LaAlO3 (R-3c, perovskite, 300 K) by measurement -> static permittivity 24
Al2O3 (R-3c, along c, 300 K) by measurement -> static permittivity 12